We ran r2SCAN+rVV10 on KSb5S8 (space group Pc) and found that its convex hull distance ΔE_hull is 0.0 meV per atom, its crystal binding energy relative to isolated atoms is 3.31 eV atom⁻¹, its calculated density is 4.15 g/cm^3 and its formation enthalpy with spin-orbit coupling is -0.480 eV atom⁻¹.
When CaErO4B (space group Pnma) is calculated with DFT (r2SCAN) (remark: 4f levels left out), the convex hull distance ΔE_hull is 0.0 meV per atom and the calculated density is 5.35 g/cm^3.
We ran r2SCAN+rVV10 on Sr2BaTe3 (space group Immm) and found that its convex hull distance ΔE_hull is 12 meV per atom, its crystal binding energy relative to isolated atoms is 4.32 eV atom⁻¹, its calculated density is 4.92 g/cm^3 and its formation enthalpy with spin-orbit coupling is -2.045 eV atom⁻¹.
We ran DFT (r2SCAN) on Cs2H2As2O7 (space group C2/c) and found that its convex hull distance ΔE_hull is 0.0 meV per atom, its crystal binding energy relative to isolated atoms is 3.99 eV atom⁻¹ and its calculated density is 3.93 g/cm^3.
When NaFe2(SO3)2(OH)·H2O (space group P-1) is calculated with r2SCAN+U+rVV10 (remark: One compound that might be among its lowest competing phases, Fe7S8 (from the Materials Project, space group P3_121, with 45 atoms in its primitive cell), went uncalculated, so the energy above the hull may be too low), the convex hull distance ΔE_hull is 73 meV per atom.
When Ni3Zr3As4 (space group I-43d) is calculated with DFT (r2SCAN), the convex hull distance ΔE_hull is 14 meV per atom, the crystal binding energy relative to isolated atoms is 5.19 eV atom⁻¹ and the calculated density is 7.74 g/cm^3.
We ran r2SCAN+U on Fe4NiZnO8 (space group R3m) and found that its convex hull distance ΔE_hull is 8 meV per atom and its calculated density is 5.32 g/cm^3. Measurements on Zn0.5Ni0.5Fe2O4 (alloy, spinel, Fd-3m) find a density of 5.35 g/cm³ (ceramic, 298 K, X-ray density, X-ray diffraction).
We ran DFT (r2SCAN) on NbBiSr2O6 (space group Pn-3) and found that its convex hull distance ΔE_hull is 78 meV per atom, its crystal binding energy relative to isolated atoms is 5.59 eV atom⁻¹, its calculated density is 6.38 g/cm^3 and its formation enthalpy with spin-orbit coupling is -2.604 eV atom⁻¹.
When TaLi3O4 (space group C2/m) is calculated with DFT (r2SCAN), the convex hull distance ΔE_hull is 60 meV per atom, the crystal binding energy relative to isolated atoms is 5.66 eV atom⁻¹, the calculated density is 5.92 g/cm^3 and the formation enthalpy with spin-orbit coupling is -2.648 eV atom⁻¹.
We ran r2SCAN+U on OsCuLi4O6 (space group C2) and found that its convex hull distance ΔE_hull is 28 meV per atom, its calculated density is 5.78 g/cm^3 and its formation enthalpy with spin-orbit coupling is -1.702 eV atom⁻¹.
We ran r2SCAN+U on VGaO3 (space group Cmcm) and found that its convex hull distance ΔE_hull is 74 meV per atom and its calculated density is 5.55 g/cm^3.
We ran r2SCAN+rVV10 on Fr6Br3Cl2 (space group C2/m) and found that its convex hull distance ΔE_hull is 67 meV per atom, its calculated density is 4.78 g/cm^3 and its formation enthalpy with spin-orbit coupling is -1.845 eV atom⁻¹.